First-principles data

DFT (r2SCAN) run on BeAl2O4 in Pnma, at 600 K finished: a-axis κph within one 100 nm crystallite = 7.4 W/mK, intragrain lattice thermal conductivity along b for a grain size of 100 nm = 11 W/mK, κL ∥ c (within one 100 nm grain) = 11 W/mK
DFT (r2SCAN) run on Al3FeNb2 in P6_3/mmc, #194, (10-11) facet finished: WF = 4.2 eV
DFT (r2SCAN) run on La6PdZn in I4/mmm, #139 finished: first-neighbor distance r(La–Pd) = 3.22 Å, first-neighbor distance r(La–Zn) = 3.22 Å, La–La nearest-neighbor distance = 3.60 Å
DFT (r2SCAN) run on Ca3CuPd8 in R3m, #160 finished: R at λ = 450 nm = 50 %, R at λ = 550 nm = 55 %, R at λ = 633 nm = 61 %, R at λ = 650 nm = 61 %
DFT (r2SCAN) run on AgBGe2O6 in C2/c, #15 finished: volume = 13 A^3/atom
DFT (LDA) run on SbSc5Te4 in I4/m, #87, substitutional Se on the Te site, 1-in-12 replacement finished: mean density of states in a window of roughly ±0.4 eV centred on EF = 0.699 states/eV per atom
r2SCAN+rVV10 run on orthorhombic potassium tetrathioantimonate, Mössbauer hyperfine parameters of 121Sb finished: Sb Mössbauer isomer shift with respect to InSb = 2.82 mm/s, Mössbauer quadrupole coupling of antimony = -0.51 mm/s, principal EFG component Vzz at the Sb site = 1.16 ×10²¹ V/m², η of the EFG at Sb = 0.90
DFT (r2SCAN) run on Ag2SrY2 in P4/mbm, #127 finished: Fermi-level density of states = 1.04 per eV per atom
DFT (r2SCAN) run on In3SrZn in Cmcm, #63 finished: average Bader volume of Sr = 21.4 Å^3, average Bader volume of Zn = 22.2 Å^3, average Bader volume of In = 28.7 Å^3
DFT (r2SCAN) run on Al3V4 in I4/mmm, #139 finished: R at λ = 450 nm = 53 %, R at λ = 550 nm = 50 %, R at λ = 633 nm = 51 %, R at λ = 650 nm = 53 %
r2SCAN + spin-orbit coupling run on LiSi3Sr2 in Fddd, #70 (remark: The undoped crystal's own electrons and holes change the coefficient by 10 μV/K or more up to 10²⁰ per cm³ at 300 K, up to 10²⁰ at 600 K and up to 10²¹ at 900 K, and the second set's often at heavier doping and lower temperature too. Those values, of which some even have their sign reversed, hang on the gap, and on giving electrons and holes the same relaxation time. r2SCAN usually makes a gap too narrow. HSE06 gives these bands no gap) finished: undoped electrical conductivity over relaxation time along the c axis at 300 K = 1.3 ×10¹⁸ per Ω m s, undoped electrical conductivity over relaxation time along the c axis at 600 K = 3.7 ×10¹⁸ per Ω m s, undoped electrical conductivity over relaxation time along the c axis at 900 K = 6.3 ×10¹⁸ per Ω m s
r2SCAN+rVV10 shifted to the HSE06 gap run on CuK3S2 in R-3c, #167 finished: zero-frequency electronic refractive index = 1.84, optical dielectric constant = 3.37, RI at 589 nm = 1.90, double refraction at long wavelengths = 0.168, optical birefringence at 589 nm = 0.196, Abbe coefficient = 17
DFT (r2SCAN) run on ordered Mg0.75Zn0.25O in Cm, #8 finished: wavenumber of the most intense Raman band = 358 cm⁻¹, percentage contribution of the strongest mode to the total integrated Raman intensity = 15, Raman efficiency of the strongest peak = 6.8 ×10⁻⁹ per cm per sr, total Raman scattering efficiency S = 44 ×10⁻⁹ per cm per sr, mean ε∞ = 3.09
r2SCAN+rVV10 run on LaY3Te4 in Cmmm finished: spectral width of the indefinite-permittivity range = 0.00 eV, absorptive part ε2 of the interband dielectric function averaged from 800 to 2500 nm = 2.8
DFT-PBEsol run on AlCr2Mn3 in P4/mmm, #123, +3% equibiaxial strain in (001) finished: frequency of the lowest Γ-point optical mode (negative values denote imaginary frequencies) = 66.82 cm⁻¹
WC run on SnTi2 in P6_3/mmc, #194 finished: volume = 18 A^3/atom; vs experiment: volume = 17.81 Å³/atom (diffraction)